Computed values

Within WC, Br3Cs5FH (Cm) (remark: doubtful: it includes the strain energy of another functional's geometry) is found to have a formation energy of -1.67 eV/atom.

As measured, AgGaS2 (I-42d) has a = 5.757, c = 10.304 Å (X-ray diffraction). Within BEEF-vdW, chalcopyrite silver gallium sulfide (I-42d) is found to have a lattice constant a of 5.866 Å and a lattice constant c of 10.566 Å.